Simulation summary

Crystal  Space group  Case  Theory  Remark  Result  experiment
Y5In  #123  -  HSE06  -  bulk elastic modulus 43 GPa  -
Zr6Ir7Al16  #225  -  r²SCAN  -  maximum phonon wavenumber 414 cm-1; centroid of the phonon DOS 224 cm-1; Debye temperature from the first moment of the phonon density of states 430 K; widest phononic band gap 20 cm-1; zero-point energy correction 41.7 meV atom⁻¹; cV(298 K) 0.278 kJ/(kg K)  -
Ga2Sn2S5  Pna21  -  optB86b-vdW  -  lattice parameter along the a axis 12.421 angstrom; length of lattice vector b 6.235 angstrom; c-axis length 10.911 angstrom  a = 12.41, b = 6.22, c = 10.88 Å (diffraction, on the paper's own axes)
V6MoRh  Cmmm  -  r²SCAN  -  elastic tensor component C44 112 GPa; elastic tensor component C55 59.9 GPa; elastic tensor component C66 44.2 GPa  -
Sm3Ir2Si2  #63  -  r²SCAN  -  Fermi-level DOS projected onto Sm 5d orbitals (per eV per Sm atom) 0.54; Fermi-level DOS projected onto Ir 5d orbitals (per eV per Ir atom) 0.26; Fermi-level DOS projected onto Si 3p orbitals (per eV per Si atom) 0.21  -
spinel CdAl2S4  -  -  r²SCAN  -  ΔHf -1.14 eV atom⁻¹  -
TiVMo2O6  #146  ε_biax = +2.4% in the (0001) plane  PET-OMat-S (machine-learned potential)  -  minimum optical phonon frequency ω_min at the Γ point (imaginary modes negative) 163.7 cm-1  -
amorphous Si4O5N2  -  In on Si's site, mean over sites  HSE06  this method failed its lab check in oxides; a learned potential made the glass; HSE06 spreads holes too much in silica  acceptor level (0/-) above Ev 1.12 eV; acceptor level (0/-) below Ec 4.33 eV; double acceptor level (-/2-) above Ev 5.28 eV; double acceptor level (-/2-) below Ec 0.17 eV  -
W3Te4  P63/m  -3% uniaxial strain along [1-100]  PET-OMat-S (machine-learned potential)  -  total energy per atom referenced to zero strain 7.441 meV atom⁻¹; stress along the uniaxial loading direction (positive for tension) -3.178 GPa  -
Cu2SO4  #70  -  r2SCAN with spin–orbit coupling  -  r2SCAN+SOC band gap 1.58 eV  -
GeB2O3F2  #157  -  r2SCAN+rVV10  -  single-layer strain on separation from the parent crystal 0.0 %; interlayer spacing in the crystal 4.56 angstrom; closest interlayer contact distance 2.93 angstrom  -
amorphous S-Sb-Se (40 at.% Sb and 10 at.% Se, balance S)  -  -  r2SCAN with HSE06's shift  a learned potential made the glass; this method failed a lab check: Tauc gap, between like materials  calculated E_Tauc 1.82 eV  -